Experimental results

Experiment gives Nb3Br8 (R-3m, hexagonal axes, 66 atoms per cell, diffraction) a unit cell volume of 1690 Å³. Experiments find that C7H4N2O2Se (P21, Z = 2, 273 K, diffraction) has a unit cell volume of 400 Å³. Experiment gives HfC (NaCl type, Fm-3m, 8 atoms per cell, 953 K) a unit cell volume of 100 Å³. Experiment gives Sr10F2(PO4)6 (apatite, P63/m, Z = 1) a unit cell volume of 595 Å³. Experiments find that SrAgP (P63/mmc, Z = 2, diffraction) has a unit cell volume of 139 Å³. Experiments find that LaRhSi3 (BaNiSn3 type, I4mm, Z = 2, powder x-ray diffraction) has a unit cell volume of 179 Å³. Experiment gives NaFeP2O7 (P21/c, 44 atoms per cell, 300 K, diffraction) a unit cell volume of 507 Å³. Experiment gives GaP (F-43m, Z = 4, diffraction) a unit cell volume of 162 Å³. Experiment gives C18H18CoN4O6 (P-1, Z = 1, 150 K, diffraction) a unit cell volume of 455 Å³. Experiments find that LuRh2 (Fd-3m, 24 atoms per cell, diffraction) has a unit cell volume of 409 Å³. Experiment gives Tb3Ga5O12 (Ia-3d, Z = 8) a unit cell volume of 1890 Å³. Experiment gives Ni3Sn (Mg3Cd type (D0_19), low-temperature form, P63/mmc, 8 atoms per cell, Sn-rich limit of homogeneity range) a unit cell volume of 104 Å³. Experiments find that EuZn2P2 (P-3m1, 5 atoms per cell, single crystal, 293 K, single-crystal XRD) has a unit cell volume of 101 Å³. Experiments find that CaGeF6 (R-3, hexagonal axes, Z = 3, powder X-ray diffraction) has a unit cell volume of 354 Å³. Experiment gives TePb (Fm-3m, 8 atoms per cell, 120 K, diffraction) a unit cell volume of 267 Å³. Experiments find that Rb2SrP2O7 (C2/c, 48 atoms per cell, diffraction) has a unit cell volume of 777 Å³. Experiments find that TmMnO3 (hexagonal, P63cm, 30 atoms per cell, powder, XRD Rietveld refinement) has a unit cell volume of 364 Å³. Experiment gives Ag3PO4 (cubic, P-43n, Z = 2, X-ray diffraction) a unit cell volume of 216 Å³. Experiment gives SrClF (P4/nmm, Z = 2, diffraction) a unit cell volume of 118 Å³. Experiments find that Ca3(PO4)2 (γ (tuite structure), R-3m, hexagonal axes, 39 atoms per cell, synthetic, made at 14 GPa, powder X-ray diffraction) has a unit cell volume of 448 Å³. Experiment gives RbTbS2 (R-3m, hexagonal axes, Z = 3) a unit cell volume of 330 Å³. Experiments find that SrMo6S8 (rhombohedral, R-3, 45 atoms per cell, hexagonal axes) has a unit cell volume of 846 Å³. Experiment gives C12H16Cl2CuN4O2 (P-1, 37 atoms per cell, 123 K, diffraction) a unit cell volume of 372 Å³. Experiments find that Na2U2SiO8F2 (I41/amd, Z = 4, diffraction) has a unit cell volume of 891 Å³. Experiment gives SiC (2H, P63mc, 4 atoms per cell) a unit cell volume of 41 Å³. Experiments find that CdH5C5NCl2O (C2/c, 60 atoms per cell, 293 K, diffraction) has a unit cell volume of 772 Å³. Experiments find that Ba3P3BrO10 (P212121, 68 atoms per cell, 293 K, diffraction) has a unit cell volume of 1140 Å³. Experiment gives MnTiO3 (LiNbO3 structure (MnTiO3 II), R3c, hexagonal axes, Z = 6) a unit cell volume of 321 Å³. Experiments find that BiOBr (P4/nmm, Z = 2, powder XRD) has a unit cell volume of 125 Å³. Experiments find that Sr2Bi2O5 (Pnma, Z = 4, XRD) has a unit cell volume of 675 Å³. Experiment gives V5Si3 (Mn5Si3 type, P63/mcm, 16 atoms per cell) a unit cell volume of 212 Å³. Experiments find that InN (P63mc, Z = 2) has a unit cell volume of 62 Å³.